Computed values

We ran r²SCAN on Hf2AlGe3 (space group No. 38) and found that its shear modulus is 83 GPa and its Young's modulus is 203 GPa.

We ran HSE06 + SOC on electrons in Mg5Te4S (space group I-4m2) and found that its Seebeck coefficient at 600 K (doping 1e+18 per cm³) is -406 μV/K, its Seebeck coefficient at 600 K (doping 1e+19 per cm³) is -216 μV/K and its Seebeck coefficient at 600 K (doping 1e+20 per cm³) is -74 μV/K.

When Mg2PtSn2 (space group No. 12) is calculated with r²SCAN, the elastic constant (C46) is -2.1 GPa.

We ran r²SCAN shifted to the HSE06 gap on Li3LaSb2 (space group P-3m1) and found that its calculated onset above band gap is 0.71 eV, its onset of direct absorption at 10 per μm is 1.39 eV, its direct absorption at 589 nm is 35 per μm and its efficiency of an ideal solar cell 0.5 μm thick by direct absorption is 6.8 %.

We ran r²SCAN on LiCaGe (space group Pnma) and found that its states at the Fermi level per eV per atom of its element (Ca 3d) is 0.45, its states at the Fermi level per eV per atom of its element (Ge 4s) is 0.013 and its states at the Fermi level per eV per atom of its element (Ge 4p) is 1.19.

When LiYMgWN4 (space group No. 7) is calculated with r²SCAN, the largest coupling of a longitudinal thickness vibration is 37.8 %, the largest longitudinal piezoelectric stress coefficient is 2.26 C/m², the largest transverse coefficient e31,f of a clamped film is 6.38 C/m², the largest longitudinal piezoelectric voltage coefficient is 415.2 mV m/N, the largest harvesting figure e31,f²/ε is 91.0 GPa and the largest coupling of a shear thickness vibration is 78.2 %.

When C16H20MnN6O8 (space group No. 2) is calculated with r²SCAN+rVV10, the electrons per atom (filled shells, Mn 3d) is 5.2, the band centre from the valence band top (filled shells, Mn 3d) is -1.84 eV, the electrons per atom (filled shells, C 2p) is 2.4, the band centre from the valence band top (filled shells, C 2p) is -6.42 eV, the electrons per atom (filled shells, O 2p) is 4.9 and the band centre from the valence band top (filled shells, O 2p) is -5.20 eV.

We ran r²SCAN on La2CoC (space group No. 59) and found that its nearest neighbours (Co–C) is 1.84 Å, its nearest neighbours (La–C) is 2.52 Å and its nearest neighbours (La–Co) is 2.58 Å.

When CuGeO3 (Pmma) is measured, the volume is 11.95 Å³/atom (diffraction). We ran r²SCAN+U on CuGeO3 (copper germanate) (space group No. 62) and found that its volume is 11 Å³ per atom.

When the (010) surface plane of Sc3Al2B2 (space group No. 65) is calculated with r²SCAN, the surface energy is 1.6 J/m².

We ran r²SCAN on Pd9Al2Sb (space group No. 123) and found that its reflectance (450 nm) is 63 %, its reflectance (550 nm) is 63 %, its reflectance (633 nm) is 64 % and its reflectance (650 nm) is 64 %.

We ran r²SCAN+U on Cs2Np2O7 (space group No. 55) and found that its energy above hull is 6 meV/atom and its density is 6.66 g/cm³.

When orthorhombic NiSi (111) on top of B27-TiB (001), coincidence cell 2 is calculated with r²SCAN+rVV10, the work of separation is 4.35 J/m², the shortest distance across is 1.86 Å and the contact potential is 0.913 eV.

When C8H5FeNO2 (space group No. 19) is calculated with HSE06, the calculated band gap is 5.1 eV.

When YScAu6 (space group Pmm2) is calculated with r²SCAN, the elastic constant (C44) is 48.7 GPa, the elastic constant (C55) is 26.7 GPa and the elastic constant (C66) is 30.9 GPa.

When Ca2NiAg (space group No. 38) is calculated with r²SCAN, the states at the Fermi level per eV per atom of its element (Ca 3d) is 0.26, the states at the Fermi level per eV per atom of its element (Ni 3d) is 0.42 and the states at the Fermi level per eV per atom of its element (Ag 4d) is 0.026.

We ran r²SCAN on In2GeS4 (space group No. 62) and found that its shear modulus is 22.2 GPa, its Young's modulus is 57.1 GPa, its Poisson ratio is 0.29, its density is 4.50 g/cm³, its hydrostatic bulk modulus is 42.8 GPa and its universal anisotropy index is 0.41.

We ran r²SCAN on Pb2SiS4 (space group P21/c) and found that its elastic constant (C44) is 12.3 GPa, its elastic constant (C55) is 15.1 GPa, its elastic constant (C66) is 10.7 GPa, its elastic constant (C15) is -5.3 GPa, its elastic constant (C25) is 2.2 GPa and its elastic constant (C35) is 9.0 GPa.

When Cs3SmP2S8 (space group No. 14) is calculated with r²SCAN+rVV10, the nearest neighbours (P–S) is 2.01 Å, the nearest neighbours (Sm–S) is 2.84 Å and the nearest neighbours (Cs–S) is 3.42 Å.

When Cs11In2O6 (space group P21/c) is calculated with r²SCAN, the calculated band gap is 0.0 eV.

We ran HSE06 on the O(i) defect in Ca2Ta2O7 (calcium pyrotantalate) (space group No. 12) and found that its transition level above valence band (+2/+1) is 0.32 eV, its transition level below conduction band (+2/+1) is 5.93 eV, its transition level above valence band (+1/0) is 0.95 eV, its transition level below conduction band (+1/0) is 5.30 eV, its transition level above valence band (0/-1) is 3.38 eV and its transition level below conduction band (0/-1) is 2.87 eV.

We ran r²SCAN on Sr2MgAg2Zn (space group No. 72) and found that its interband ε2 (3 eV) is 3.1 and its interband ε2 (5 eV) is 2.7.

We ran r²SCAN+rVV10 on NaTl2HoI6 (space group No. 146) and found that its nearest neighbours (Ho–I) is 2.99 Å, its nearest neighbours (Na–I) is 3.11 Å and its nearest neighbours (Tl–I) is 3.47 Å.

We ran r²SCAN with HSE06 band edges on the Ge(i) defect in cubic inverse perovskite Ca3GeO (remark: further charges may be stable) and found that its transition level above valence band (-1/-2) is 0.10 eV and its transition level below conduction band (-1/-2) is 0.39 eV.